Computed values

tetragonal TiTaVC3 (space group I4mm, no. 107) by PBEsol => C33 665.3 GPa, C44 186.2 GPa, ħω_p (directional average) 5.520 eV, free-carrier plasma energy in the ab plane 5.430 eV, ħω_p,c 5.695 eV, ρ × λ (directional average) 8.553 10⁻¹⁶ Ω m²
ZnO, biaxially strained by -0.5% in the (0001) plane by PBEsol => C33 226.0 GPa, C44 34.35 GPa, energy difference ΔE with respect to the unstrained lattice 0.628 meV atom⁻¹, mean in-plane stress (negative in compression) -1.032 GPa, Poisson's ratio (Hill) 0.380, longitudinal sound velocity v_l (polycrystalline) 5.927 km s⁻¹; vs expt.: ZnO (P63mc): C44 = 42.5 GPa (at room temperature, on a single crystal); unstrained ZnO (P63mc): C33 = 209.5 GPa (300 K), longitudinal speed of sound = 6.4 km/s (300 K); unstrained ZnO (wurtzite, P63mc): Poisson's ratio = 0.356 (Voigt average from measured single-crystal stiffnesses)
InBPSb (space group R3m), -1.5% biaxial strain in the (0001) plane by PBEsol => C33 196.1 GPa, C44 36.79 GPa, energy difference ΔE with respect to the unstrained lattice 5.559 meV atom⁻¹, mean in-plane stress (negative in compression) -2.685 GPa, Poisson's ratio (Hill) 0.263, longitudinal sound velocity v_l (polycrystalline) 5.195 km s⁻¹
rhombohedral GaInN2 (space group R-3m, no. 166) by PBEsol => C33 415.8 GPa, C44 108.0 GPa, Poisson's ratio (Hill) 0.266, longitudinal sound velocity v_l (polycrystalline) 6.569 km s⁻¹, polycrystalline transverse sound velocity 3.711 km s⁻¹, Debye temperature from elastic constants 552.7 K
Y2InN3 (space group P-3m1) by optB88-vdW => C33 293.3 GPa, C44 72.17 GPa, Poisson's ratio (Hill) 0.264, longitudinal sound velocity v_l (polycrystalline) 6.475 km s⁻¹, polycrystalline transverse sound velocity 3.668 km s⁻¹, Debye temperature from elastic constants 501.2 K
α-ThSi2-type CaSi2 by PBEsol => C33 185.2 GPa, C44 44.93 GPa, Poisson's ratio (Hill) 0.274, longitudinal sound velocity v_l (polycrystalline) 6.484 km s⁻¹, polycrystalline transverse sound velocity 3.620 km s⁻¹, Debye temperature from elastic constants 441.9 K
zircon-type LuPO4 (space group I41/amd, no. 141) by PBEsol => C33 381.4 GPa, C44 81.58 GPa, Poisson's ratio (Hill) 0.301, longitudinal sound velocity v_l (polycrystalline) 6.234 km s⁻¹, polycrystalline transverse sound velocity 3.325 km s⁻¹, Debye temperature from elastic constants 490.7 K; vs expt.: C33 = 382 GPa (Brillouin scattering), C44 = 84.6 GPa (Brillouin scattering), Poisson's ratio = 0.31 (Hill average of elastic constants measured by Brillouin scattering), longitudinal speed of sound = 6.396 km/s (single crystal, Hill average of earlier measured single-crystal elastic constants), transverse speed of sound = 3.35 km/s (as a Hill average, from the elastic constants), Debye temperature = 495 K (as a Hill average, from the elastic constants)
tetragonal MoTi2N3 (space group I4/mmm, no. 139) by r2SCAN => C33 639.0 GPa, C44 89.14 GPa, ħω_p (directional average) 6.984 eV, free-carrier plasma energy in the ab plane 7.823 eV, ħω_p,c 4.893 eV, ρ × λ (directional average) 6.330 10⁻¹⁶ Ω m²
wurtzite SiC, pressurized to 2 GPa by PBEsol => C33 557.6 GPa, C44 150.8 GPa, Poisson's ratio (Hill) 0.182, longitudinal sound velocity v_l (polycrystalline) 12.14 km s⁻¹, polycrystalline transverse sound velocity 7.568 km s⁻¹, Debye temperature from elastic constants 1143 K; vs expt.: SiC (3C, F-43m) at ambient pressure: Debye temperature = 1200 K (300 K); SiC (phase not stated) at ambient pressure: Poisson's ratio = 0.19 (bulk value), longitudinal speed of sound = 11.73 km/s (ultrasonic), transverse speed of sound = 7.43 km/s (ultrasonic)
rhombohedral GeTe, biaxially strained by +1% in the (0001) plane by PBEsol => C33 55.66 GPa, C44 33.76 GPa, energy difference ΔE with respect to the unstrained lattice 1.605 meV atom⁻¹, mean in-plane stress (negative in compression) 0.971 GPa, Poisson's ratio (Hill) 0.211, longitudinal sound velocity v_l (polycrystalline) 3.625 km s⁻¹; vs expt.: unstrained GeTe (R3m): Poisson's ratio = 0.27 (resonant ultrasound spectroscopy at room temperature), longitudinal speed of sound = 3437 m/s, or 3.437 km/s
tetragonal Pt5InP (space group P4/mmm, no. 123) by PBEsol => C33 353.3 GPa, C44 54.52 GPa, Poisson's ratio (Hill) 0.367, longitudinal sound velocity v_l (polycrystalline) 4.371 km s⁻¹, polycrystalline transverse sound velocity 2.003 km s⁻¹, Debye temperature from elastic constants 269.3 K
LiBO2 (space group I-42d), +0.75% biaxial strain in the (001) plane by PBEsol => C33 219.2 GPa, C44 161.8 GPa, energy difference ΔE with respect to the unstrained lattice 0.530 meV atom⁻¹, mean in-plane stress (negative in compression) 1.659 GPa, Poisson's ratio (Hill) 0.213, longitudinal sound velocity v_l (polycrystalline) 10.40 km s⁻¹
rhombohedral NaHF2 (space group R-3m, no. 166), pressurized to 2 GPa by PBEsol => C33 119.2 GPa, C44 2.24 GPa, Poisson's ratio (Hill) 0.417
AlB2-type MgB2 (space group P6/mmm, no. 191) by PBEsol => C33 255.6 GPa, C44 70.50 GPa, Poisson's ratio (Hill) 0.185, longitudinal sound velocity v_l (polycrystalline) 10.83 km s⁻¹, polycrystalline transverse sound velocity 6.731 km s⁻¹, Debye temperature from elastic constants 1044 K; vs expt.: Poisson's ratio = 0.183 (ceramic, resonant ultrasound spectroscopy), Debye temperature = 900 K (calorimetric, specific heat)
tetragonal ZrTiO4 (space group I41/amd, no. 141) by PBEsol => C33 371.4 GPa, C44 31.46 GPa, Poisson's ratio (Hill) 0.374, longitudinal sound velocity v_l (polycrystalline) 7.709 km s⁻¹, polycrystalline transverse sound velocity 3.453 km s⁻¹, Debye temperature from elastic constants 503.8 K
MgLu (space group R-3m) by PBEsol => C33 114.3 GPa, C44 23.65 GPa, Poisson's ratio (Hill) 0.270, longitudinal sound velocity v_l (polycrystalline) 3.515 km s⁻¹, polycrystalline transverse sound velocity 1.974 km s⁻¹, Debye temperature from elastic constants 224.0 K